r2SCAN predicts that TiRhCuAl in F-43m has an electron-phonon coupling constant λ of 0.580 and an electrons' mean free path at 300 K of 2.508 nm.
WC predicts that TaTiC2 in P4/mmm has a volume of 10.6 Å³/atom.
r2SCAN+rVV10 gives RbK2Ag3Bi2 in R-3m a bulk modulus of 22 GPa.
r2SCAN predicts that TeSeO4(110) surface in Ima2 (remark: may be polar) has a surface energy of 0.69 J/m2.
r2SCAN+rVV10 shifted to the HSE06 gap predicts that CaBr4 in P-1 has an onset of direct absorption at 10 per μm of 3.24 eV, a direct absorption at 589 nm of 0.00 per μm and an efficiency of an ideal solar cell 0.5 μm thick by direct absorption of 3.6 %.
MACE-MPA-0 (machine-learned potential) predicts that LuScSi in I4/mmm (remark: without LO-TO splitting) has a highest zone-center phonon frequency of 264 cm-1.
r2SCAN predicts that SrLaCuAlO5 in Pbcm has an electron mass (along c) of 0.77 m_e and an electron mass (along b) of 0.79 m_e.
r2SCAN with spin–orbit coupling gives Zr2N2S in P-3m1 (remark: The undoped crystal's own electrons and holes change the coefficient by 10 μV/K or more up to 10¹⁸ per cm³ at 900 K, and the second set's often at heavier doping and lower temperature too. Those values hang on the gap, and on giving electrons and holes the same relaxation time. r2SCAN usually makes a gap too narrow. HSE06 gives these bands a gap of 1.42 eV) a undoped Seebeck coefficient (600 K) of -125 μV/K and a undoped Seebeck coefficient (900 K) of -119 μV/K.
r2SCAN gives LiB13C2 in Imma a bulk modulus of 207 GPa.
r2SCAN predicts that CrNi2B4 in Immm has a field gradient Vzz (Cr) of 0.62 ×10²¹ V/m², a field gradient's asymmetry (Cr) of 0.27, a quadrupole coupling size (Cr) of 2.26 MHz, a highest NQR line (Cr) of 1.15 MHz, a field gradient Vzz (Ni) of 4.16 ×10²¹ V/m² and a field gradient's asymmetry (Ni) of 0.45.
r2SCAN predicts that the 119Sn Mössbauer parameters of Y3Ni2Sn7 in Cmmm has a mean isomer shift against CaSnO3 or SnO2 of 2.03 mm/s.
r2SCAN+rVV10 gives Ag2ZnSiS4 in I-4 a formation energy of -0.60 eV/atom.
r2SCAN predicts that Sc2RuAuC in P4/mmm has an electrons per atom (filled shells, C 2p) of 3.4 and a band centre from the Fermi level (filled shells, C 2p) of -3.80 eV.
r2SCAN predicts that V2Cr4Ge3C3 in C2/c has a field gradient Vzz (V) of 0.41 ×10²¹ V/m², a field gradient's asymmetry (V) of 0.08, a quadrupole coupling size (V) of 0.513 MHz and a highest NQR line (V) of 0.110 MHz.
r2SCAN+rVV10 gives ordered SnSe0.5S0.5 in Pmc2_1 a highest zone-centre vibration of the computed cell of 271.9 cm⁻¹.
GW (G₀W₀@r2SCAN) gives NaI in Fm-3m a computed least direct gap of 6.23 eV, a quasiparticle weight at valence top of 0.81, a quasiparticle weight at conduction bottom of 0.85, a computed band gap with spin-orbit coupling of 5.89 eV and a computed least direct gap with spin-orbit coupling of 5.89 eV. Measurements on it find a band gap of 5.9 eV (at an uncertain temperature) and an optical gap of 5.6 eV (lowest absorption peak).